Simulation summary

r2SCAN run on BaGa(BO₃)F₂ (P6₃/m, no. 176) finished: Ba 5p electron count per atom (filled states) = 5.9, mean energy of the filled barium 5p states measured from the valence band edge = -9.56 eV, Ga 4s electron count per atom (filled states) = 0.5, mean energy of the filled gallium 4s states measured from the valence band edge = -5.86 eV, Ga 4p electron count per atom (filled states) = 0.7, mean energy of the filled gallium 4p states measured from the valence band edge = -3.83 eV
HSEsol run on Ga3NSb2 (I-4m2) finished: mean atomic volume = 21.3 Å3/atom
r2SCAN run on Mn₃GaN(100) slab (Pm3̄m, no. 221) finished: E_surf = 1.15 J/m2
r2SCAN run on LiSr2ReN4 (P21/m), (10-2) surface, ending in SrN (out of Sr2N) over Sr (out of Sr2N) and N finished: E_surf = 0.72 J/m2
RPBE run on EuB₆ (Pm3̄m, no. 221) finished: bulk modulus B = 145 GPa [observed: bulk modulus = 141 GPa]
r2SCAN+rVV10 shifted to the HSE06 gap run on Na₃TbY₂Te₆ (C2/m, no. 12) finished: refractive index in the long-wavelength limit = 2.60, high-frequency relative permittivity = 6.76, real part of the complex refractive index at 589 nm = 2.92, long-wavelength refractive-index anisotropy = 0.162, birefringence at 589 nm = 0.290, threshold energy for direct absorption of 1 per micrometer = 2.87 eV
r2SCAN run on Sc₆RhSe₂ (P6̄2m, no. 189) finished: plasma energy ħω_p = 1.91 eV, Fermi-surface rms average of vF = 1.87 ×10⁵ m/s, product of resistivity and mean free path = 27.6 ×10⁻¹⁶ Ω m², smallest intraband plasma frequency = 1.43 eV, maximum plasma frequency = 2.61 eV, ρ0λ along the best axis = 15.6 ×10⁻¹⁶ Ω m²
r2SCAN+rVV10 shifted to the HSE06 gap run on SrMgTe₂ (R3̄m, no. 166) finished: theoretical absorption onset energy minus bandgap = 0.56 eV, threshold energy for direct absorption of 10 per micrometer = 3.38 eV, direct optical absorption coefficient α at λ = 589 nm = 0.00 per μm, limiting efficiency of a 0.5-micrometre-thick solar cell based on the direct absorption spectrum = 3.7 %
r2SCAN run on Dy3CuGeS7 (P63) finished: density-of-states mass of conduction electrons = 1.3 m_0, Nc at room temperature = 3.6e+19 cm⁻³, spacing of the two lowest CBs = 0.39 eV, hole effective mass mp* = 1.2 m_0, hole density-of-states effective mass = 2.0 m_0, hole effective density of states (Nv) at room temperature = 7.2e+19 cm⁻³
r2SCAN run on CrFeCo2 (P4/mmm) (remark: metallic, and in good metals electrons carry most of the heat) finished: K/G = 1.62, longitudinal acoustic velocity = 6.02 km s⁻¹, sound velocity vT (shear mode) = 3.50 km s⁻¹, average sound velocity = 3.89 km s⁻¹, Debye temperature = 514 K, minimal lattice thermal conductivity (k_min) = 1.4 W m-1 K-1
HSE06 run on GdPa₂O₆ (Immm, no. 71) finished: theoretical band gap in one spin channel = 5.11 eV
EAM (force field) run on Ti₂TaW₅ (P4₂/mmc, no. 131) finished: lowest q = 0 optical phonon frequency ν_opt (minus sign if imaginary) = 101.5 cm⁻¹
PBEsol run on Pt₃Cu (P4/mmm, no. 123), with the lattice vectors of Au₃Cu finished: phonon-limited basal-plane resistivity at room temperature = 19.23 μΩ-cm, phonon-limited resistivity along the c axis at room temperature = 22.76 μΩ-cm, EPC constant λ = 0.614, electron mean free path at room temperature = 4.079 nm
r2SCAN run on Mg4Te3Se (P-4m2) finished: ordinary index of refraction no (E ⊥ c) = 2.197, n (E ∥ c) = 2.202
r2SCAN run on Ba₂Pd₆AgGe (C2/m, no. 12) finished: EFG Vzz (Ba) = 1.36 ×10²¹ V/m², quadrupole asymmetry parameter for barium = 0.32, Ba NQCC (absolute value) = 7.77 MHz, highest ν_NQR(Ba) = 3.95 MHz, EFG Vzz (Ag) = -14.7 ×10²¹ V/m², quadrupole asymmetry parameter for silver = 0.29
DD-RSH-CAM run on Ag₂In₂SeS₃ (C2, no. 5), selenium vacancy defect (remark: further charges may be stable) finished: (+2/0) level relative to the valence band maximum = 0.61 eV, (+2/0) level's depth below the conduction band minimum = 1.16 eV